Q: What does r2SCAN+U give for monoclinic Cs$_2$F$_6$NaNi in C2/m, no. 12?
A: The formation energy per atom is -2.7 eV/atom.

Task: estimate the PBE result for rhombohedral B$_2$MgO$_6$Zr in R$\bar{3}$, no. 148.
Answer: formation energy per atom -2.8 eV/atom

Q: What does r²SCAN give for trigonal Ag$_2$In$_3$ in P$\bar{3}$m1, no. 164 (in the unit cell of Pd$_2$In$_3$)?
A: The N(E) within ~0.2 eV of E$_F$ is 0.346 states/eV per atom, the Drude plasma energy ħω_p averaged over directions is 7.612 eV, the intraband plasma frequency ω$_p$ (E ∥ ab) is 7.704 eV, the free-carrier plasma energy in the c direction is 7.426 eV, the bulk resistivity × MFP, directional mean is 10.16 10⁻¹⁶ Ω m² and the ρ$_{0λ}$ within the basal plane is 10.06 10⁻¹⁶ Ω m².

Q: What does r²SCAN give for ScRhBi in F-43m?
A: The crystal density is 9.00 g/cc, the energy of cohesion is 4.71 eV/atom and the electronic DOS g(E$_F$) is 0.86 per eV per atom.

Q: What does HSE06@PBE give for a freestanding sheet of PdPtS$_2$Se$_2$ (uniaxial strain of +0.5% parallel to the shortest primitive vector)?
A: The computed E$_g$^dir is 2.330 eV.

Q: What does rev-vdW-DF2 give for a freestanding sheet of alpha-GeSe in Pnma, no. 62 (2 layers thick)?
A: The cleavage energy is 0.5 J/m2.

Task: estimate the r2SCAN+rVV10 result for monoclinic Ag$_2$SbTe$_4$Tl$_3$ in C2/m, no. 12.
Answer: formation energy per atom -0.2 eV/atom

Q: What does HSE06 give for monoclinic Cu$_3$FeS$_5$Sn in Cm, no. 8?
A: The computed smallest direct gap is 0.71 eV.

Task: estimate the r2SCAN+U result for monoclinic Cr$_2$CuO$_7$ in C2/c, no. 15.
Answer: mean atomic volume 15 Å^3/atom

In experiments on unstrained NaN3 (R-3m), a = 3.646, c = 15.223 Å (diffraction). In experiments on unstrained NaN3 (hexagonal, R-3m), the density is 1.846 g/cm³ (293 K).
Task: estimate the r²SCAN result for NaN3 in R-3m (+1% uniaxial strain along [0001]).
Answer: a-axis length 3.573 angstrom, unit-cell parameter c 15.43 angstrom, crystal density 1.899 g/cc, average nearest-neighbour interatomic distance 1.507 angstrom, minimum first-shell distance around Na 2.489 angstrom and first-shell Na bond distance (max.) 2.489 angstrom

In experiments on LaS (phase not stated), the work function is 3.73 eV (1500 K, thermionic emission).
Task: estimate the r²SCAN result for B2 LaS(221).
Answer: work function Φ 2.4 eV

Q: What does PBEsol give for rhombohedral C$_2$MoTaW in R3m, no. 160?
A: The lowest optical-branch frequency at the BZ center (negative for an imaginary mode) is 101.6 cm⁻¹.

Q: What does r²SCAN give for Zr3RuIr2Sn3 in I-4m2?
A: The magnetization M is 0.1 Bohr magnetons per atom.

Q: What does r²SCAN give for Pd4Al3Si in R3?
A: The bulk elastic modulus is 170 GPa.

Task: estimate the r²SCAN result for KMgAsO3 in P213.
Answer: computed electronic band gap 4.8 eV

Task: estimate the r2SCAN+rVV10 result for monoclinic AgI$_3$Pb in P2$_1$/m, no. 11.
Answer: bulk elastic modulus 13 GPa

Q: What does PBEsol give for cubic Cl$_6$Cs$_2$Re in Fm$\bar{3}$m, no. 225?
A: The largest local magnetic moment (spin contribution) is 2.129 Bohr magnetons.

Q: What does VASP (PBEsol with hybrid band edges) give for ZnSe, doped with 10^18 cm⁻³ Li, grown at 600 °C with anion share 1?
A: The decimal logarithm of the hole number density per cubic centimetre is 15.42, the log₁₀(compensating charge density/cm⁻³) is 17.68 and the supersaturation (μ − μ$_{sat}$) is -0.252 eV.

Q: What does PBEsol give for tetragonal KMgP in P4/nmm, no. 129 (remark: doubtful)?
A: The directional harmonic mean hole mass ⟨1/m$_h$*⟩⁻¹ is 0.733 m0.

Q: What does WC give for cubic Pb$_3$SnTe$_4$ in Pm$\bar{3}$m, no. 221?
A: The bulk elastic modulus is 48 GPa.

Task: estimate the r²SCAN result for monoclinic Li$_3$PS$_4$ in Cm, no. 8.
Answer: crystal density 1.88 g/cc and energy of cohesion 3.55 eV/atom

Task: estimate the r2SCAN+rVV10 result for trigonal B$_2$Hf$_2$HgTe in P$\bar{3}$m1, no. 164.
Answer: magnetization M 0.0 Bohr magnetons per atom

Task: estimate the r2SCAN+U result for tetragonal AcFeMnO$_6$Sr in P4/nmm, no. 129.
Answer: crystal density 7.27 g/cc and ΔE vs. competing phases -24 meV atom⁻¹

Q: What does PBE give for monoclinic Al$_7$Ce$_2$Cu$_8$Li$_2$ in C2/m, no. 12?
A: The max. atomic moment is 0.51 Bohr magnetons, the saturation magnetic polarisation J$_s$ is 0.00 T, the magnitude of the spin polarisation of the Fermi-level density of states is 0.0 % and the lowest energy among non-FM spin configurations, referenced to FM is -1 meV per magnetic atom.